First-principles data

Ga4As3N (P-43m, no. 215), arsenic 3d core state, reference: arsenic, in space group 166; r2SCAN; XPS binding energy referenced to EF: 40.05 eV; core-electron binding energy shift (ΔCEBE): -1.65 eV; core-level shift in the initial-state approximation: -1.73 eV; final-state contribution to the CLS: 0.09 eV
La2PS (P4/mmm); r2SCAN+rVV10; bulk resistivity times mean free path along the axis where the product is largest: 20.5 ×10⁻¹⁶ Ω m²
BaMnF6 (R-3, no. 148); r2SCAN + spin-orbit coupling; magnetic anisotropy constant K: -0.022 MJ/m³; magnetocrystalline anisotropy (MCA): -0.016 meV per magnetic atom; magnetic polarization J (spin only): 0.30 T
YAg2Zn3 (P6/mmm, no. 191); r2SCAN; average partial charge on yttrium by Bader partitioning: 1.71 e; average partial charge on silver by Bader partitioning: -0.67 e; average partial charge on zinc by Bader partitioning: -0.12 e
LaAg4In (F-43m, no. 216); r2SCAN; V/N: 21 Å3/atom
BiTeSe (C2/m, no. 12), (10-1)-oriented surface, Te-terminated, with Bi beneath; r2SCAN+rVV10; filled surface-state level above Ev: 0.10 eV; direction-averaged surface stress (tensile positive): -0.1 N/m
Nb2MoO8 (P1, no. 1), iron atom occupying a niobium lattice site (Fe_{Nb}), at (0.37, 0.13, 0.26), Wyckoff 1a; r2SCAN with HSE06 band edges; FWHM at 300 K of the luminescence from electron capture by a centre of charge 0: 0.66 eV
CoPt5 (C2/m); PBEsol; magnetization M: 0.6 μB/atom
Co2PdGa3 (P-3m1, no. 164), double counting: fixed, bands: pbesol, kelvin: 600; PBEsol+DMFT at 600 K with a fixed double counting; magnetic-ion contribution to the states at the poorer edge of the DMFT gap (0 if there is no gap or a wide band sets it): 0.00 %
Rb2KGa3F12 (R-3m, no. 166); r2SCAN; V/N: 15 Å3/atom
BiAmO2Cl2 (P4mm, no. 99); HSE06; calculated band-gap energy: 2.5 eV
TlPdCl6 (C2/m, no. 12); r2SCAN+rVV10 shifted to the HSE06 gap; calculated absorption edge offset above Eg: 0.07 eV; photon energy hν at the 10 per micron onset of direct absorption: 2.02 eV; limiting efficiency of a 0.5-micrometre-thick solar cell based on the direct absorption spectrum: 24.6 %
Ru2Ir3Co2 (C2/m), (100) surface, 8.7 Å film; vdW-DF-cx; magnetization M: 0.4 μB/atom
Rb2AuBr (R-3m, no. 166); PBEsol; εs: 6
TiNbMo6 (P4/mmm); r2SCAN (remark: metallic, and in good metals electrons carry most of the heat); electron thermal conductivity ke at 300 K (WF law): 120 W/(m·K); Pugh's ductility index (B/G): 2.59; longitudinal wave velocity: 6.22 km/s; transverse sound velocity: 3.14 km/s; vm: 3.52 km/s; θD: 417 K; minimum lattice thermal conductivity: 1.1 W/(m·K)
CaIn2F8 (C2/m, no. 12), hole-type charge carriers; HSE06 + spin-orbit coupling (remark: The holes are so heavy that they may hop rather than move in bands, which the calculation assumes); Seebeck coefficient at 600 K and a carrier concentration of 1e+18 cm⁻³: 883 μV K⁻¹; Seebeck coefficient at 600 K and a carrier concentration of 1e+19 cm⁻³: 684 μV K⁻¹; Seebeck coefficient at 600 K and a carrier concentration of 1e+20 cm⁻³: 486 μV K⁻¹; Seebeck coefficient at 600 K and a carrier concentration of 1e+21 cm⁻³: 288 μV K⁻¹
Li3AsSe4 (P-43m, no. 215); MACE-MPA-0 (machine-learned potential); formation energy: -0.7 eV per atom
Sc2NiPd (P4/mmm); r2SCAN; reflection dip wavelength λ_dip: 460 nm; reflectance at the dip minimum: 31 %
LaPtGa6 (P4/mmm, no. 123); PBEsol + spin-orbit coupling; root mean square electron velocity on the Fermi surface: 0.66 ×10⁶ m/s; electron–phonon coupling-weighted log-average phonon energy ħω_log: 11 meV; Allen–Dynes root-mean-square phonon frequency ω2: 15 meV; Eliashberg function moment 2∫ω α²F(ω) dω: 100 meV²; median phonon energy weighted by α²F(ω)/ω: 11 meV; maximum phonon energy: 34 meV
CuAlTeSe (Cc), N on Te's site; r2SCAN with HSE06 band edges; acceptor ionization energy (-1/0): 0.07 eV; (-1/0) level's depth below the conduction band minimum: 2.09 eV
Mo2C (Pnnm); r2SCAN; Mo RMS displacement per axis at 0 K: 0.032 Å; C RMS displacement per axis at 0 K: 0.051 Å
Ba3Te2S (P-3m1); r2SCAN+rVV10; pressure coefficient of the band gap dE_g/dP: -56.7 meV/GPa; calculated volumetric deformation potential of the energy gap: 2.05 eV; calculated change in the smallest direct energy gap per unit volumetric strain: 2.09 eV; modulus of hydrostatic compression: 36.2 GPa
UHO (F-43m, no. 216); r2SCAN; formation energy: -2.0 eV per atom
Pt(NH3)2(NO2)2 (C2/m, no. 12); r2SCAN+rVV10; me*[010]: 1.4 m_e; electron effective mass along a direction 11° from [100]: 2.3 m_e; electron m* at 11° relative to the a–b plane normal: 5.8 m_e
amorphous Ge29Sb20Te51; r2SCAN with HSE06's shift (remark: a learned potential made the glass); index of refraction at 1550 nm: 4.837
Ba2YAlSe5 (P-1, no. 2), barium vacancy (V_{Ba}), 2i site, fractional coordinates 0.13, 0.48, 0.29, growth regime where this defect forms most readily; r2SCAN+rVV10 with HSE06 band edges (remark: further charges may be stable); formation energy E_f of the defect with charge +4 for a Fermi level at the top of the valence band: 2.10 eV; formation energy E_f of the defect with charge +3 for a Fermi level at the top of the valence band: 1.71 eV; formation energy E_f of the defect with charge +2 for a Fermi level at the top of the valence band: 1.80 eV; formation energy E_f of the defect with charge 0 for a Fermi level at the top of the valence band: 2.56 eV; formation energy E_f of the defect with charge -1 for a Fermi level at the top of the valence band: 2.83 eV; formation energy E_f of the defect with charge -2 for a Fermi level at the top of the valence band: 3.66 eV
2H-BaNiO3 (P63/mmc); r2SCAN+U shifted to the HSE06 gap; refractive index perpendicular to the c axis at 589 nm: 2.41; refractive index along the c axis at 589 nm: 2.72
Zn2Sn2AsBi2Sb (P1, no. 1); r2SCAN; average distance from Bi to its 4 nearest neighbors: 2.828 Å
Cu2ZnGeTe4 (I-4), no spin; HSE06; calculated band-gap energy: 0.7 eV
BaSe2 (C2/c, no. 15), iodine atom occupying a selenium lattice site (I_{Se}), in the growth limit that most favours this defect; r2SCAN+rVV10 with HSE06 band edges; formation energy E_f of the defect with charge +1 for a Fermi level at the top of the valence band: 0.40 eV; formation energy E_f of the defect with charge -1 for a Fermi level at the top of the valence band: 1.87 eV
rhombohedral BaBiO3 (R-3, no. 148), ε_[0001] = -0.8%, uniaxial; r2SCAN; length of lattice vector a: 6.209 Å; unit-cell parameter c: 14.84 Å; volumetric mass density: 7.929 g cm⁻³; mean nearest-neighbour (NN) spacing: 2.262 Å; minimum first-shell distance around O: 2.125 Å; first-shell O bond distance (max.): 2.297 Å [observed: unstrained BaBiO3 (R-3): a = 6.179, c = 15.039 Å (diffraction); unstrained BaBiO3 (orthorhombic): density 7.88 g/cm³]
GaPO4 (I-4), +1.5% uniaxial strain along [110], other dimensions held; PBEsol; elastic strain energy: 0.278 meV per atom; σ_uniaxial (tensile > 0): 0.632 GPa